Simulation summary

According to r2SCAN with HSE06 band edges, F on O's site in BaGe4O9 (P321) (site 6g at 0.11 0.79 0.69, in the growth that favours it most) has a formation energy at the VBM for charge state +1 of -2.26 eV and a formation energy at the VBM for charge state -1 of 5.49 eV.
According to PBEsol+D3(BJ), LiIn₂SbTe₂ (I4̄m2, #119) ((110) biaxial strain, ε = -1.5%) has a volume per atom of 31.0 A^3/atom.
According to r2SCAN+rVV10 with HSE06 band edges, a vacancy on the zinc sublattice in kesterite-type Cu₂ZnGeTe₄ (defect formation energy minimized over growth conditions) has a midgap formation energy of 0.52 eV.
At the r2SCAN meta-GGA level, Na₆BaHg₂ (P4/mmm, #123) shows a Ba 5d partial density of states at the Fermi level per eV per Ba atom of 1.23 and a Hg 5d partial density of states at the Fermi level per eV per Hg atom of 0.010.
At the r2SCAN+SOC level, AuInTe₂ (I4̄2m, #121) shows a σ/τ (undoped, 900 K) of 0.0025 ×10¹⁸ per Ω m s.
According to r2SCAN+rVV10 shifted to the HSE06 gap, K₂Ag₂NpSe₄ (C2/m, #12) has a calculated blueshift of the absorption onset from the bandgap of 0.30 eV, a photon energy hν at the 10 per micron onset of direct absorption of 2.33 eV, an α_dir(589 nm) of 4.6 per μm and an ideal solar cell efficiency for a 0.5 μm thick absorber with direct absorption only of 24.1 %.
At the r2SCAN meta-GGA level, Li2CrHfS4 (P2/m) shows a volume per atom of 17.4 A^3/atom.
At the HSE06 hybrid DFT level, Cs₂LiMoBr₆ (Fm3̄m, #225) shows a calculated bandgap of 2.99 eV.
According to r2SCAN+SOC, Ag₂ZnP₂O₇ (P4₂/mnm, #136) has a spin splitting ΔEVB of 0.00 meV, a linear-in-k valence-band spin-splitting parameter of 0.00 eV Å, a spin-orbit-induced spin splitting in the conduction band of 0.00 meV and a conduction-band spin-splitting coefficient α of 0.00 eV Å.
At the r2SCAN meta-GGA level, ThAg₂P₂ (P3̄m1, #164) (absolute temperature 300 K) shows a lattice component of thermal conductivity (κl) of 2.9 W/m-K, a lattice contribution to thermal conductivity in the isotopically pure limit of 2.9 W/m-K, a lattice thermal conductivity at a grain size of 100 nm of 2.1 W/m-K, a thermal diffusivity due to phonons of 1.5 mm²/s, a volumetric heat capacity at constant volume of 1.85 MJ/(m³ K) and a mode-heat-capacity-weighted average anharmonic linewidth as a percentage of frequency of 2.0.
According to r2SCAN+SOC, electrons in C12H21N2NaS (P-1) (remark: The electrons are so heavy that they may hop rather than move in bands, which the calculation assumes) has a maximum S²σ/τ at 300 K of 1.1 ×10¹⁰ W/(m K² s), a maximum S²σ/τ at 600 K of 0.94 ×10¹⁰ W/(m K² s) and a maximum S²σ/τ at 900 K of 1.1 ×10¹⁰ W/(m K² s).
At the r2SCAN+U level, green phase BaLu₂CuO₅ shows an EFG Vzz (Ba) of 11.2 ×10²¹ V/m², an asymmetry parameter of the electric field gradient at Ba of 0.18, an unsigned quadrupole coupling constant (QCC) of Ba of 63.8 MHz, a highest Ba NQR frequency of 32.1 MHz, an EFG Vzz (Cu) of -13.1 ×10²¹ V/m² and an asymmetry parameter of the electric field gradient at Cu of 0.01.
According to r2SCAN meta-GGA, Ca₂SF₂ (P3̄m1, #164) (absolute temperature 300 K) has a frequency at 50% cumulative lattice thermal conductivity of 106 cm⁻¹ and a frequency at 90% cumulative lattice thermal conductivity of 228 cm⁻¹.
According to r2SCAN meta-GGA, Cu₆CoSnS₈ (F4̄3m, #216) has a 5p-projected electron count per Sn site in the occupied bands of 2.0, a 3p-projected electron count per S site in the occupied bands of 4.8 and a band center ε_3p − EF of occupied S states of -3.76 eV.
According to r2SCAN+U, NaCa₃MgFeSi₄O₁₄ (P1, #1) has an EFG Vzz (Na) of -1.05 ×10²¹ V/m², an asymmetry parameter of the electric field gradient at Na of 0.17, an unsigned quadrupole coupling constant (QCC) of Na of 2.65 MHz, a highest Na NQR frequency of 1.33 MHz, an EFG Vzz (Mg) of -0.76 ×10²¹ V/m² and an asymmetry parameter of the electric field gradient at Mg of 0.88.
According to r2SCAN+rVV10 with HSE06 band edges, bismuth-site carbon in La₃Au₃Bi₄ (I4̄3d, #220) (defect formation energy minimized over growth conditions) has a formation energy at the VBM for charge state +1 of 3.90 eV, a formation energy at the VBM for charge state 0 of 4.07 eV and a formation energy at the VBM for charge state -1 of 4.27 eV.
According to HSE06 hybrid DFT, Sr₂BiSbO₆ (P2₁/c, #14) has a calculated bandgap of 3.19 eV.
According to r2SCAN+rVV10, AgIn₄GaSe₈ (P4̄2m, #111) has an EFG Vzz (Ga) of 1.72 ×10²¹ V/m², an asymmetry parameter of the electric field gradient at Ga of 0.00, an unsigned quadrupole coupling constant (QCC) of Ga of 7.10 MHz and a highest Ga NQR frequency of 3.55 MHz.
At the r2SCAN meta-GGA level, Y₃Cu₈Al₃ (Immm, #71) shows a volume per atom of 16.3 A^3/atom.
At the r2SCAN meta-GGA level, beta-ZrSi(010) (outermost layer Zr, subsurface Si) shows a vacuum work function of 3.14 eV.
According to r2SCAN+rVV10, Ga₂Te₅ (C2/m, #12) (absolute temperature 600 K) has a median mean free path of heat-carrying phonons of 12 nm, a thermal-conductivity-weighted median phonon group velocity of 1.4 km/s and a median lifetime of heat-carrying phonons of 8.3 ps.
At the r2SCAN meta-GGA level, Fe3N (P6322) shows a mean density of states in a window of roughly ±0.2 eV centred on EF of 0.600 states/eV per atom, a spin polarisation near the Fermi level of -25.25 % and a highest spin moment of any atom of 2.458 Bohr magnetons. In experiments on it, the ordered moment is 2.2 μB (powder, for Fe, 4.2 K, time-of-flight neutron diffraction).
At the r2SCAN meta-GGA level, Ti₄ZnAl₃ (P4/mmm, #123) (remark: metallic, and in good metals electrons carry most of the heat) shows a K/μ of 1.55, a vl of 7.07 km/s, a shear sound velocity of 4.16 km/s, an average speed of sound of 4.61 km/s, a Debye temperature (ΘD) of 546 K and a minimum lattice thermal conductivity κ_min of 1.4 W/m-K.
At the AMSET without the carriers' screening of phonons (r2SCAN's bands fitted to HSE06's, with spin-orbit coupling) level, MgGeAs2 (I-42d) shows an AMSET electron drift mobility at T = 300 K of 2726 cm²/Vs, a peak n-type thermoelectric power factor S²σ at 300 K from AMSET of 7.5 μW/(cm K²), a S (AMSET, ne = 10¹⁹ cm⁻³, T = 300 K) of -78 uV/K, a zT_max (n-type, 300 K, assumed κ_lat) of 0.20, an AMSET electron mobility along the second-best axis at 300 K of 2389 cm²/Vs and an electron POP scattering rate at 300 K (undoped crystal) of 5.1 per ps.
According to r2SCAN meta-GGA, LaAuIn (P6̄2m, #189) has a shear modulus μ of 34.9 GPa, a Young's modulus of 91.1 GPa, a Poisson's ratio of 0.30, a crystallographic density Dx of 9.81 g/cm3, a bulk modulus (K) of 77.1 GPa and a universal anisotropy factor AU of 0.32.
At the r2SCAN meta-GGA level, Ti₂AlSn₃ (Amm2, #38) shows an EFG Vzz (Al) of -0.94 ×10²¹ V/m², an asymmetry parameter of the electric field gradient at Al of 0.04, an unsigned quadrupole coupling constant (QCC) of Al of 3.33 MHz and a highest Al NQR frequency of 0.998 MHz.
According to r2SCAN meta-GGA, Ti2VAlC (P4/mmm) has an EFG Vzz (C) of -0.79 ×10²¹ V/m² and an asymmetry parameter of the electric field gradient at C of 0.00.
At the r2SCAN+rVV10 level, Rb₃Tl₂S₄ (C2/c, #15) shows a mean Bader atomic volume of rubidium of 29.8 Å³, a mean Bader atomic volume of thallium of 26.7 Å³ and a mean Bader atomic volume of sulfur of 38.1 Å³.
At the r2SCAN meta-GGA level, L12 Pd₃Cu shows a volume per atom of 14.1 A^3/atom.
At the r2SCAN+rVV10 with HSE06 band edges level, antimony-site silicon in Ag₃SbSe₂S₂ (C2, #5) (defect formation energy minimized over growth conditions) (remark: further charges may be stable) shows a formation energy at the VBM for charge state +2 of 1.65 eV, a formation energy at the VBM for charge state +1 of 1.27 eV and a formation energy at the VBM for charge state -1 of 1.13 eV.
According to r2SCAN meta-GGA, LiCaSb (Pnma, #62) has an elastic constant C44 of 39.2 GPa, an elastic constant C55 of 27.1 GPa and an elastic constant C66 of 33.7 GPa.
According to r2SCAN meta-GGA, LiMg₆ScO₈ (P4/mmm, #123) has a minimum Mg–O interatomic distance of 2.06 Å, a minimum Li–O interatomic distance of 2.10 Å and a minimum Sc–O interatomic distance of 2.10 Å.